Simulation summary

Crystal	Space group	Case	Method	Remark	Result	experiment
hexagonal TaReSi	P-62m	-	r2SCAN meta-GGA	doubtful	phonon resistivity ρ_ph perpendicular to c at T = 300 K 259.8 uOhm cm; phonon-limited electrical resistivity ρ_c at 300 K 93.54 uOhm cm; total EPC strength λ 1.830; electronic mean free path ℓ at 300 K 1.503 nm	TaReSi (orthorhombic TiFeSi type, Ima2): electron–phonon coupling constant = 0.63 (ceramic, by McMillan's formula, specific heat and Tc)
CaTaIr2Al	I-4m2	-	r2SCAN meta-GGA	-	phonon resistivity ρ_ph perpendicular to c at T = 300 K 47.27 uOhm cm; phonon-limited electrical resistivity ρ_c at 300 K 38.03 uOhm cm; total EPC strength λ 0.502; electronic mean free path ℓ at 300 K 3.673 nm	-
rhombohedral Zr2NbMo3	R-3m	-	r2SCAN meta-GGA	-	phonon resistivity ρ_ph perpendicular to c at T = 300 K 15.44 uOhm cm; phonon-limited electrical resistivity ρ_c at 300 K 18.80 uOhm cm; total EPC strength λ 0.310; electronic mean free path ℓ at 300 K 8.409 nm	-
Y2ZrZn	P4mm	-	DFT (PBEsol)	doubtful	phonon resistivity ρ_ph perpendicular to c at T = 300 K 100.1 uOhm cm; phonon-limited electrical resistivity ρ_c at 300 K 160.9 uOhm cm; total EPC strength λ 1.069; electronic mean free path ℓ at 300 K 1.331 nm	-
tetragonal TiTaAl6	P4/mmm	-	DFT (PBEsol)	-	phonon resistivity ρ_ph perpendicular to c at T = 300 K 15.21 uOhm cm; phonon-limited electrical resistivity ρ_c at 300 K 19.25 uOhm cm; total EPC strength λ 0.113; electronic mean free path ℓ at 300 K 17.39 nm	-
tetragonal TaNi3Al2	P4/mmm	-	r2SCAN meta-GGA	-	phonon resistivity ρ_ph perpendicular to c at T = 300 K 12.16 uOhm cm; phonon-limited electrical resistivity ρ_c at 300 K 16.59 uOhm cm; electronic mean free path ℓ at 300 K 7.669 nm	-
trigonal Ti2Re	P-3m1	-	r2SCAN meta-GGA	-	phonon resistivity ρ_ph perpendicular to c at T = 300 K 31.87 uOhm cm; phonon-limited electrical resistivity ρ_c at 300 K 13.26 uOhm cm; total EPC strength λ 0.386; electronic mean free path ℓ at 300 K 5.886 nm	-
TiGa2Al	I-4m2	-	r2SCAN meta-GGA	-	phonon resistivity ρ_ph perpendicular to c at T = 300 K 10.45 uOhm cm; phonon-limited electrical resistivity ρ_c at 300 K 12.19 uOhm cm; total EPC strength λ 0.209; electronic mean free path ℓ at 300 K 13.64 nm	-
trigonal Hf3ZrN2S2	P3m1	constrained to the Hf3ZrC2S2 lattice	DFT (PBEsol)	-	phonon resistivity ρ_ph perpendicular to c at T = 300 K 22.10 uOhm cm; phonon-limited electrical resistivity ρ_c at 300 K 53.93 uOhm cm; total EPC strength λ 0.643; electronic mean free path ℓ at 300 K 4.549 nm	-
SrLuZn2Ga2	P-3m1	-	r2SCAN meta-GGA	-	phonon resistivity ρ_ph perpendicular to c at T = 300 K 21.36 uOhm cm; phonon-limited electrical resistivity ρ_c at 300 K 49.28 uOhm cm; total EPC strength λ 0.394; electronic mean free path ℓ at 300 K 8.065 nm	-
trigonal Sc3GeTe2	P-3m1	constrained to the Y3GeTe2 lattice	DFT (PBEsol)	-	phonon resistivity ρ_ph perpendicular to c at T = 300 K 54.08 uOhm cm; phonon-limited electrical resistivity ρ_c at 300 K 57.50 uOhm cm; total EPC strength λ 0.351; electronic mean free path ℓ at 300 K 4.453 nm	-
tetragonal CaCu2AlS4	I-42m	-	DFT (PBEsol)	doubtful	phonon resistivity ρ_ph perpendicular to c at T = 300 K 111.3 uOhm cm; phonon-limited electrical resistivity ρ_c at 300 K 321.0 uOhm cm; total EPC strength λ 0.604; electronic mean free path ℓ at 300 K 2.694 nm	-